First-principles data

LiBeSb [F-43m, no. 216] / DFT (r2SCAN) / formation energy per atom -0.34 eV per atom
VCoSi [F-43m, no. 216] / DFT (LDA) / average volume per atom 12.6 A^3/atom; vs experiment: VCoSi (Pnma): volume 12.23 Å³/atom (293 K, diffraction)
D022 NbAl3 / DFT (PBEsol) / product of resistivity and electron mean free path along the c direction 65.70 10⁻¹⁶ Ω m²
BaThTe4 [P-1, no. 2] / r2SCAN+rVV10 / ρ 7.27 g/cc / atomisation energy per atom 4.58 eV per atom / density of states at the Fermi level 0.045 per eV per atom
TlSbSe2 [P2_1/m, no. 11] / r2SCAN+rVV10 / ρ 7.15 g/cc / energy relative to competing phases 7 meV atom⁻¹ / atomisation energy per atom 3.02 eV per atom
RuO2 [P42/mnm], +0.5% uniaxial strain along [110] / DFT (r2SCAN) / density of states within about 0.2 eV of the Fermi energy 0.491 states/eV per atom / Drude ħω_p (rms average over x, y and z) 3.452 eV / bulk resistivity × MFP, directional mean 13.76 10⁻¹⁶ Ω m² / strain energy per atom 0.364 meV atom⁻¹ / axial stress under uniaxial loading (tensile positive) 2.279 GPa; vs experiment: unstrained RuO2 (P42/mnm): plasma energy 5.22 eV (Drude term of Drude-Lorentz fit, bulk)
Cs2NaAlP2 [Ibam] / hybrid DFT (HSE06) / theoretical direct band gap 2.51 eV
NaLi2NbSe4 [I-42m] / r2SCAN+rVV10 / ρ 4.42 g/cc / energy relative to competing phases 24 meV atom⁻¹ / atomisation energy per atom 3.90 eV per atom
NaLi4 [R-3m, no. 166] / PBEsol with the coupling to phonons / Sommerfeld constant γ 7.78 mJ/(mol K²)
Co2Ni2Zn [I4/mmm], u: 6.0, double counting: fixed, kelvin: 600 / PBEsol+DMFT at 600 K with U = 6 eV and a fixed double counting / DMFT magnetic-ion character of the band-edge states (lesser of the two edge values, 0 if there is no gap or a broad band defines it) 0.0 %
ZrCoP [F-43m, no. 216] / DFT (r2SCAN) / average electron effective mass 2.54 m0
MnNbI6 [P312], element: Nb / r2SCAN+U+V (U and V by linear response) / maximum local magnetic moment (r2SCAN+U+V) 4.68 μB
LiBe2InTe4 [I-4, no. 82] / HSEsol / theoretical band gap E_g 2.02 eV
CsCd2 [Cmce, no. 64], NSP calculation / DFT (r2SCAN) / average volume per atom 39.7 A^3/atom
ZrSiC2 [R3m, no. 160], at 5 GPa / mBJ / theoretical band gap E_g 1.50 eV
CuScAsCl [R3m], sheet, 3 layers / optB88-vdW / cleavage energy 0.40 J/m²
ordered W0.5Mo0.5S2 [P-6m2, no. 187] / HSE06@PBE / theoretical largest eigenvalue gap in the neighborhood of the Fermi level 1.336 eV / theoretical energy separation between the highest filled and lowest empty states 1.336 eV; vs experiment: W0.5Mo0.5S2 (alloy, P63/mmc): band gap 1.4 eV (photoluminescence at ambient conditions)
cubic TiC / DFT (PBEsol) / density of states within about 0.2 eV of the Fermi energy 0.150 states/eV per atom / Drude ħω_p (rms average over x, y and z) 3.583 eV / bulk resistivity × MFP, directional mean 23.62 10⁻¹⁶ Ω m²
Cs4AgCl5 [C2] / r2SCAN+rVV10 / theoretical direct band gap 2.61 eV
SrScF5 [Cmcm, no. 63] / r2SCAN+rVV10 / total magnetic moment per atom 0.00 μ_B/atom
TiNiSi [F-43m, no. 216], at 10 GPa / DFT (r2SCAN) / average volume per atom 13.5 A^3/atom; vs experiment: TiNiSi (Pnma) at ambient pressure: volume 13.19 Å³/atom (diffraction)
Li8PtO6 [R-3, no. 148] / hybrid DFT (HSE06) / theoretical direct band gap 4.05 eV
Au7Cu3 [C2], +3% biaxial strain in the (100) plane, other dimensions held / EAM (force field) / strain energy per atom 29.57 meV atom⁻¹ / average in-plane stress (σ_xx + σ_yy)/2 (tensile > 0) 9.041 GPa
BeCO3 [Pma2, no. 28], share: 42 / HSE06 with 42% exact exchange / energy gap E_g from HSE06 with a mixing parameter of 42% 9.19 eV
BaMnSbF [P4/nmm, no. 129] / r2SCAN+U / ρ 5.49 g/cc
SiGe alloy (Ge fraction: 20%, dopant: Ga, doping level: 10^19.8/cm³, growth temperature: 900 °C) / VASP (PBEsol with hybrid band edges) / log10 hole carrier concentration (cm-3) 19.80 / acceptor energy level 0.0361 eV / log₁₀ of the charge carried by compensating defects in e per cm³ 15.09 / solute supersaturation Δμ 0.00166 eV
omega-phase Zr / DFT (PBEsol) / ρ 6.827 g/cc / mean distance to the closest neighbouring atom 2.950 Å / unit-cell parameter a 4.969 Å / lattice parameter c 3.113 Å / mean first-shell distance at the Zr site 3.173 Å; vs experiment: density 6.59 g/cm³ (ω), a = 5.036, c = 3.109 Å (ω, 298 K, metastable, recovered from high pressure)
K3Ag2Te2Cl [R-3m] / r2SCAN+rVV10 / energy relative to competing phases 10 meV atom⁻¹
LiFeO2 [Pmc21] / r2SCAN linear response, Monte Carlo / AFM transition temperature T_N from linear-response J_ij 695 K; vs experiment: LiFeO2 (tetragonal, I41/amd): Néel temperature 315 K (approximate)
Hf(CN2)2 [P2/m] / r2SCAN+rVV10 / average volume per atom 14.6 A^3/atom
Lu3Ag2AuO6 [C2/m] / r2SCAN, averaged at 300 K / mean hole effective mass m_h* 0.99 m0
NaY6CoI12 [R-3] / r2SCAN+U+rVV10 / total magnetic moment per atom 0.00 μ_B/atom